Simulation summary

According to r2SCAN+rVV10, TlCuPtCl6 in P312, trigonal has a m* of holes parallel to the (001) plane of 5.8 m0 and a hole effective mass along the c axis of 4.1 m0.

According to r2SCAN+rVV10, C17H16O in P2_1, monoclinic has a hole effective mass along the b axis of 12 m0 and a hole effective mass at 3 degrees from the direction perpendicular to the ab plane of 19 m0.

According to r2SCAN+rVV10, C22H18Br2N2O8 in C2/m, monoclinic has a hole effective mass along the c axis of 8.5 m0 and a hole effective mass along the b axis of 35 m0.

According to DFT-r2SCAN, HgCrTeO6 in C2/c, monoclinic has a hole eff. mass (6° from bc-plane normal) of 7.8 m0, a hole eff. mass (6° from c) of 14 m0 and a hole effective mass along the b axis of 41 m0.

According to DFT-r2SCAN, CsRh(SO4)2 in P-3, trigonal has a m* of holes parallel to the (001) plane of 18 m0.

At the r2SCAN+rVV10 level, KPb2LaBr8 in P2/m shows a hole effective mass at 3 degrees from the direction perpendicular to the ab plane of 1.0 m0, a valence-band hole effective mass at an angle of 3° to a of 2.2 m0 and a hole effective mass along the b axis of 7.8 m0.

At the r2SCAN+rVV10 level, CuAlCl5 in C2/c shows a hole effective mass along the c axis of 2.6 m0, a hole effective mass along the b axis of 4.0 m0 and a hole effective mass perpendicular to the bc plane of 5.5 m0.

According to DFT-r2SCAN, Fr2SrNb2O7 in C2/m, monoclinic has an effective hole mass parallel to a of 2.1 m0 and a hole effective mass along the b axis of 2.1 m0.

At the r2SCAN+rVV10 level, C7H9BO3 in P2_1/c, monoclinic shows a hole effective mass along the b axis of 4.7 m0.

At the DFT-r2SCAN level, Cs3Mg2CdF9 in P-3m1, trigonal shows a m* of holes parallel to the (001) plane of 4.2 m0 and a hole effective mass along the c axis of 4.8 m0.

At the r2SCAN+U level, Ba2MgMo4O10(SeO3)4 in P1 shows a hole effective mass at 7° from [10−1] of 29 m0.

According to DFT-r2SCAN, Ce2ZrS5 in Pnma, orthorhombic has a hole effective mass along the b axis of 4.0 m0 and a hole effective mass along the c axis of 12 m0.

According to DFT-r2SCAN, Fr2Pb3O6 in C2/m, monoclinic has a hole effective mass at 20° from [101] of 2.9 m0, a hole effective mass at 8° from [10−1] of 13 m0 and a hole effective mass along the b axis of 14 m0.

At the r2SCAN+rVV10 level, C14H18N2OS in P-1, triclinic shows a hole effective mass at 2° from [1−10] of 4.0 m0, a hole effective mass at 16° from [01−1] of 7.2 m0 and a hole effective mass at 9° from [111] of 34 m0.

According to DFT-r2SCAN, K2Dy4Cu4S9 in C2/m, monoclinic has a hole effective mass along the b axis of 0.53 m0, a hole effective mass at 2° from [10−1] of 2.0 m0 and a hole effective mass at 7° from [101] of 2.7 m0.

At the DFT-r2SCAN level, Ca2Mg(CO3)3 in P31c, trigonal shows a m* of holes parallel to the (001) plane of 4.9 m0.

At the r2SCAN+rVV10 level, CaMgSe2 in Cmcm, orthorhombic shows a hole effective mass along the c axis of 0.39 m0, an effective hole mass parallel to a of 0.70 m0 and a hole effective mass along the b axis of 1.2 m0.

According to r2SCAN+U, ZnCoFe4O8 in R3m, rhombohedral has a m* of holes parallel to the (001) plane of 1.8 m0 and a hole effective mass along the c axis of 1.9 m0.

At the DFT-r2SCAN level, AgTaP2O6(P2O7) in P2_12_12_1, orthorhombic shows an effective hole mass parallel to a of 14 m0.

At the r2SCAN+rVV10 level, C13H14F2N6O2 in P-1, triclinic shows a hole effective mass along the b axis of 2.6 m0 and a hole effective mass at 16° from [10−1] of 31 m0.

According to r2SCAN+rVV10, Cs2Li2SiSe4 in P-1 has a hole effective mass at 26° from [110] of 1.1 m0, a hole eff. mass (18° from c) of 2.2 m0 and a hole eff. mass (29° from bc-plane normal) of 6.0 m0.

At the r2SCAN+rVV10 level, PdBr2 in C2/c, monoclinic shows a hole effective mass along the b axis of 1.1 m0, a hole eff. mass (2° from bc-plane normal) of 2.2 m0 and a hole eff. mass (2° from c) of 2.6 m0.

According to r2SCAN+rVV10, Te in R-3m has a m* of holes parallel to the (001) plane of 0.44 m0 and a hole effective mass along the c axis of 0.42 m0. Experimentally, Te (P3121) has a hole mass of 0.22 m_e (along c). Experimentally, Te (trigonal, P3121) has a hole mass of 0.114 m_e (in the basal plane).

According to r2SCAN+rVV10, Ca2MgSbAs in Cmc21 has an effective hole mass parallel to a of 0.65 m0, a hole effective mass along the b axis of 1.1 m0 and a hole effective mass along the c axis of 1.9 m0.

At the r2SCAN+rVV10 level, USnSe3 in P2_1/m, monoclinic shows a hole eff. mass (13° from c) of 0.51 m0, a hole effective mass along the b axis of 0.55 m0 and a hole eff. mass (13° from bc-plane normal) of 1.2 m0.

According to DFT-r2SCAN, YBiRu2O7 in Imma, orthorhombic has a hole effective mass along the c axis of 2.7 m0, an effective hole mass parallel to a of 2.7 m0 and a hole effective mass along the b axis of 5.5 m0.

At the DFT-r2SCAN level, Ca2CmO4 in Pbam, orthorhombic shows an effective hole mass parallel to a of 1.8 m0 and a hole effective mass along the c axis of 2.2 m0.

At the r2SCAN+rVV10 level, Ga5As3Se3 in Pmm2, orthorhombic shows an effective hole mass parallel to a of 0.33 m0 and a hole effective mass along the c axis of 2.2 m0.

At the DFT-r2SCAN level, BiCuIrO6 in Pc shows a hole eff. mass (13° from bc-plane normal) of 1.8 m0, a hole eff. mass (13° from c) of 7.7 m0 and a hole effective mass along the b axis of 10 m0.

At the DFT-r2SCAN level, ScInO3 in R-3 shows a m* of holes parallel to the (001) plane of 2.5 m0 and a hole effective mass along the c axis of 2.6 m0.

According to r2SCAN+U, FeSb2O4 in P4_2/mbc, tetragonal has a hole effective mass along the c axis of 42 m0.

At the r2SCAN+rVV10 level, Cs5(AsO4)F2 in Amm2, orthorhombic shows an effective hole mass parallel to a of 1.2 m0 and a hole effective mass along the b axis of 48 m0.